First-principles data

LiAlH4 (space group I41/a) by r2SCAN+rVV10 → Li RMS displacement per axis at 298 K 0.186 Å, Al RMS displacement per axis at 298 K 0.124 Å, H RMS displacement per axis at 298 K 0.173 Å
LiCuO (space group I4/mmm), Mg_Li, defect formation energy minimized over growth conditions by r2SCAN with HSE06 band edges → formation energy in the +1 charge state with the Fermi level at the valence band maximum 0.77 eV, formation energy in the 0 charge state with the Fermi level at the valence band maximum 2.90 eV
Fr2OsF6 (space group P-3m1) by DFT (r2SCAN) → energy above the convex hull 0.0 meV/atom, mass density 6.94 g cm⁻³, formation enthalpy with spin-orbit coupling -2.510 eV atom⁻¹
amorphous Si36Se33Te31 by r2SCAN+rVV10 (remark: a learned potential made the glass) → ρ 3.788 g cm⁻³, modulus of elasticity in tension 16.200 GPa, average coordination number Z 2.737, avg. bond length 2.409 Å, formation energy per atom -0.180 eV atom⁻¹
PrB2O4Cl (space group P-1) by DFT (r2SCAN) → electron effective mass for density of states calculations 4.4 mₑ, effective conduction band density of states (300 K) 2.3e+20 cm^-3, E_CB2 − E_CB1 0.11 eV, mh 2.5 mₑ, valence band DOS mass 6.1 mₑ, effective density of states for holes at room temperature 3.8e+20 cm^-3
In3GaSn4 (space group P4/mmm) by DFT (r2SCAN) (remark: metallic, and in good metals electrons carry most of the heat) → K/G 9.03, longitudinal sound velocity 2.75 km/s, speed of sound (transverse waves) 0.85 km/s, mean sound velocity vm 0.97 km/s, Debye characteristic temperature 98 K, glass limit of κ_lat 0.28 W/m·K
CaNb(PO4)2 (space group C2/m) by r2SCAN shifted to the HSE06 gap → refractive index in the long-wavelength limit 1.76, electronic part of the relative permittivity (εel) 3.11, real part of the complex refractive index at 589 nm 1.80, optical anisotropy Δn in the long-wavelength limit 0.057, birefringence value (Δn) at λ = 589 nm 0.078, threshold energy for direct absorption of 1 per micrometer 2.49 eV
SrRh2SnSb (space group P4/nmm) by DFT (r2SCAN) → bare intraband plasma frequency ħω_p 3.89 eV, lowest bare plasma energy over all polarisations 2.73 eV, first (lowest) plasmon energy 13.92 eV, plasmonic quality factor −ε1/ε2 at 633 nm 0.46, αs (opaque sample) 41 %, daylight transmittance of a 10 nm film 38 %
interface between Rh (111) and LaInO3 (100) by r2SCAN+rVV10 (remark: this method failed a lab check: a work of adhesion's change between two substrates) → interfacial work of separation 1.85 J m-2, Wad (capped at 2γ_metal) 1.85 J m-2, contact angle (CA) 108 deg
C4H6DyFO6 (space group C2/m), (1 1 0) slab, terminated by O over DyHO, from the bulk band edges by r2SCAN+rVV10 (remark: 4f levels left out) → surface IP 7.61 eV
H4MnAs3NS6 (space group R3), +1.5% biaxial strain in the (0001) plane by hybrid DFT (HSE06) → V/N 19.2 Å³ per atom; vs measured: unstrained H4MnAs3NS6 (R3): volume 17.63 Å³/atom (93 K, diffraction)
MnGa2Se2S2 (space group P1), at 300 K by DFT (r2SCAN) → cubic anharmonicity of the forces at classical thermal amplitudes as a percentage of the harmonic term 19, Γ_4ph as a percentage of Γ_total for heat-carrying phonons 8, coherence contribution to lattice thermal conductivity in percent 1